Calculated properties

Crystal; Symmetry; Functional; Result; expt.
TiOF2; P-6m2, No. 187; r2SCAN+U, harmonic; "lowest optical phonon frequency at Γ from r2SCAN+U (negative if imaginary) 16 cm⁻¹; ω_max(Γ) (r2SCAN+U, no LO-TO splitting) 878 cm⁻¹; lowest vibrational frequency among modes that double the unit cell (r2SCAN with Hubbard U, negative for an unstable mode) -32 cm⁻¹; wavenumber of the largest imaginary mode at the r²SCAN+U level (written as negative, 0 if absent) -32 cm⁻¹; maximum phonon frequency (r2SCAN+U) 986 cm⁻¹"; -
LiNiO2; I4_1/amd, No. 141; r2SCAN+U, harmonic; "lowest optical phonon frequency at Γ from r2SCAN+U (negative if imaginary) 190 cm⁻¹; ω_max(Γ) (r2SCAN+U, no LO-TO splitting) 573 cm⁻¹; lowest vibrational frequency among modes that double the unit cell (r2SCAN with Hubbard U, negative for an unstable mode) -253 cm⁻¹; wavenumber of the largest imaginary mode at the r²SCAN+U level (written as negative, 0 if absent) -253 cm⁻¹; maximum phonon frequency (r2SCAN+U) 580 cm⁻¹"; LiNiO2 (R-3m): highest zone-centre phonon 545 cm⁻¹ (powder, Raman scattering)
CoMnF4; R-3m; harmonic phonons (r2SCAN+U, with PBE+U's Born charges); "lowest optical phonon frequency at Γ from r2SCAN+U (negative if imaginary) 135 cm⁻¹; ω_max(Γ) (r2SCAN+U, no LO-TO splitting) 377 cm⁻¹; lowest vibrational frequency among modes that double the unit cell (r2SCAN with Hubbard U, negative for an unstable mode) -38 cm⁻¹; wavenumber of the largest imaginary mode at the r²SCAN+U level (written as negative, 0 if absent) -38 cm⁻¹; maximum phonon frequency (r2SCAN+U) 452 cm⁻¹"; -
Rb2LiFeF6; Fm-3m; harmonic phonons (r2SCAN+U, with PBE+U's Born charges); "lowest optical phonon frequency at Γ from r2SCAN+U (negative if imaginary) 108 cm⁻¹; ω_max(Γ) (r2SCAN+U, no LO-TO splitting) 501 cm⁻¹; lowest vibrational frequency among modes that double the unit cell (r2SCAN with Hubbard U, negative for an unstable mode) 62 cm⁻¹; wavenumber of the largest imaginary mode at the r²SCAN+U level (written as negative, 0 if absent) 0 cm⁻¹; maximum phonon frequency (r2SCAN+U) 514 cm⁻¹; average vibrational frequency from r2SCAN with a Hubbard U correction 230 cm⁻¹"; -
Ni3CoO4; R-3m, No. 166; harmonic phonons (r2SCAN+U, with PBEsol+U's Born charges); "lowest optical phonon frequency at Γ from r2SCAN+U (negative if imaginary) 129 cm⁻¹; ω_max(Γ) (r2SCAN+U, no LO-TO splitting) 561 cm⁻¹; lowest vibrational frequency among modes that double the unit cell (r2SCAN with Hubbard U, negative for an unstable mode) 67 cm⁻¹; wavenumber of the largest imaginary mode at the r²SCAN+U level (written as negative, 0 if absent) 0 cm⁻¹; maximum phonon frequency (r2SCAN+U) 570 cm⁻¹; average vibrational frequency from r2SCAN with a Hubbard U correction 318 cm⁻¹"; -
CrO(OH); Pmn21; harmonic phonons (r2SCAN+U, with PBEsol+U's Born charges); "lowest optical phonon frequency at Γ from r2SCAN+U (negative if imaginary) 223 cm⁻¹; ω_max(Γ) (r2SCAN+U, no LO-TO splitting) 2428 cm⁻¹; lowest vibrational frequency among modes that double the unit cell (r2SCAN with Hubbard U, negative for an unstable mode) 150 cm⁻¹; wavenumber of the largest imaginary mode at the r²SCAN+U level (written as negative, 0 if absent) 0 cm⁻¹; maximum phonon frequency (r2SCAN+U) 2672 cm⁻¹; average vibrational frequency from r2SCAN with a Hubbard U correction 726 cm⁻¹"; -
layered LiFeO2; R-3m, No. 166; harmonic phonons (r2SCAN+U, with PBE+U's Born charges); "lowest optical phonon frequency at Γ from r2SCAN+U (negative if imaginary) 214 cm⁻¹; ω_max(Γ) (r2SCAN+U, no LO-TO splitting) 564 cm⁻¹; lowest vibrational frequency among modes that double the unit cell (r2SCAN with Hubbard U, negative for an unstable mode) 81 cm⁻¹; wavenumber of the largest imaginary mode at the r²SCAN+U level (written as negative, 0 if absent) 0 cm⁻¹; maximum phonon frequency (r2SCAN+U) 632 cm⁻¹; average vibrational frequency from r2SCAN with a Hubbard U correction 354 cm⁻¹"; -